Compound, Symmetry, Case, expt., Theory, Remark, Result
tetragonal MnRhCu₂, P4/mmm, -, -, DFT (r2SCAN), -, reflection dip wavelength λ_dip 520 nm; reflectance at the dip minimum 60 %
orthorhombic BaTb₂NiO₅, Immm, -, -, r2SCAN+U, 4f levels left out, E_hull 3 meV atom⁻¹; density 7.93 g/cm3; net magnetisation without the 4f contribution 0.00 μB per formula unit
tetragonal TiCr₅Ga₂, P4̄m2, "+3% [100] uniaxial strain, lateral dimensions fixed", -, DFT (r2SCAN), -, "average DOS within approximately ±0.2 eV of the Fermi level 0.705 states/eV per atom; E_strain 11.11 meV atom⁻¹; σ (uniaxial, tension positive) 9.751 GPa"
Sc2IrGa3, P63/mmc, 193Ir Mössbauer spectrum, -, DFT (r2SCAN), -, δ(Ir) relative to metallic Ir 0.05 mm/s
tetragonal Zr₄CuZn, P4/mmm, -, -, DFT (r2SCAN), -, reflection dip wavelength λ_dip 520 nm; reflectance at the dip minimum 55 %
monoclinic Ti₅Bi, P2₁/m, hydrogen at an interstitial site, -, r2SCAN+rVV10, -, binding energy E_b of one inserted H atom 0.82 eV; effective volume of one added hydrogen atom 1.8 Å3; total magnetic moment of the cell with one extra H atom relative to the pristine cell -5.46 μB
tetragonal LaCuRhGe₂, I4̄m2, "(100) face, 6.3 Å thick film", -, DFT-PBEsol, -, work function 3.75 eV
monoclinic Rh₄Si₅, P2₁/m, -, -, DFT (r2SCAN), -, elastic stiffness C11 314 GPa; elastic stiffness C12 155 GPa; elastic stiffness C13 118 GPa; elastic stiffness C22 285 GPa; elastic stiffness C23 125 GPa; elastic stiffness C33 385 GPa
tetragonal CoGa₂Se₄, I4̄2m, -1.5% equibiaxial strain in (001), -, HISS, -, largest single-site spin moment (m_max) 2.637 μB; E_strain 3.267 meV atom⁻¹; average in-plane stress (tensile positive) -1.488 GPa
tetragonal Cs₂KGa₉, I4̄m2, -, -, r2SCAN shifted to the HSE06 gap, -, ordinary-ray index of refraction at a wavelength of 589 nm 4.52; RI at 589 nm (along c) 5.87
cubic SrPd₃O₄, Pm3̄n, -, -, DFT (r2SCAN), -, Q_LSP (−ε′/ε″) at 633 nm 0.01; solar energy absorption of an opaque layer 60 %; daylight transmission at 10 nm thickness 48 %; average interband dielectric loss factor ε″ over the 800–2500 nm band 12
triclinic In₂CrTiF₈, P1̄, "(010) face, a half layer of In termination above 2 F, from the bulk band edges", -, hybrid DFT (HSE06), -, VBM depth below vacuum 4.87 eV
Ga2BP3, I-4m2, -, -, PET-OMAD-S (machine-learned potential), -, average volume per atom 16.9 A^3/atom
orthorhombic Au₂Zn₂Ga, Pmmn, -, -, DFT (r2SCAN), -, number of electrons in occupied 5d states per Au atom 9.7; occupied Au 5d band center relative to the Fermi level -5.24 eV; number of electrons in occupied 3d states per Zn atom 10; occupied Zn 3d band center relative to the Fermi level -7.55 eV; number of electrons in occupied 4s states per Ga atom 1.5; occupied Ga 4s band center relative to the Fermi level -6.48 eV
orthorhombic BaYAgSe₂S, Cmcm, positive charge carriers (holes), -, HSE06 + SOC, -, "max. power factor/τ (Seebeck magnitude ≥ 100 μV/K, T = 300 K) 5.2 ×10¹⁰ W/(m K² s); max. power factor/τ (Seebeck magnitude ≥ 100 μV/K, T = 600 K) 15 ×10¹⁰ W/(m K² s)"
rhombohedral CaY₂SnO₆, R3, +3% equibiaxial strain in (101̄0), -, DFT (r2SCAN), -, lowest ω_opt(Γ) (< 0 if imaginary) 140.7 cm⁻¹
tetragonal HfO₂, I4/m, -, HfO2 (P21/c): volume 11.53 Å³/atom (diffraction), PBE0, -, average volume per atom 16.9 A^3/atom
Ag2CoCr2S6, C2/m, -, -, DFT (r2SCAN), -, vibrational free energy F_vib at T = 50 K 42 meV atom⁻¹; vibrational free energy F_vib at T = 100 K 39 meV atom⁻¹; vibrational free energy F_vib at T = 200 K 23 meV atom⁻¹; vibrational free energy F_vib at T = 298 K -2 meV atom⁻¹; vibrational free energy F_vib at T = 600 K -119 meV atom⁻¹; vibrational free energy F_vib at T = 1000 K -334 meV atom⁻¹
ScSnNbO6, P42nm, -, -, DFT (r2SCAN), -, ε_s 27.1
SiB3, Imma, -, -, DFT (r2SCAN), -, average atomic basin volume of silicon from Bader analysis 12.9 Å3; average atomic basin volume of boron from Bader analysis 9.3 Å3
DyAlO₃ perovskite, -, -, -, DFT (r2SCAN), without LO-TO splitting, highest Γ-point phonon frequency 742 cm⁻¹
tetragonal Sc₂AsO₂, I4/mmm, -, -, hybrid DFT (HSE06), -, average DOS within approximately ±0.2 eV of the Fermi level 0.108 states/eV per atom
Mg2Pd9Ag, P4/mmm, -, -, DFT (r2SCAN), -, compression modulus 149 GPa
orthorhombic CaAg₃Ga₂, Cmmm, -1% equibiaxial strain in (001), -, MACE-MPA-0 (machine-learned potential), -, lowest ω_opt(Γ) (< 0 if imaginary) 24.96 cm⁻¹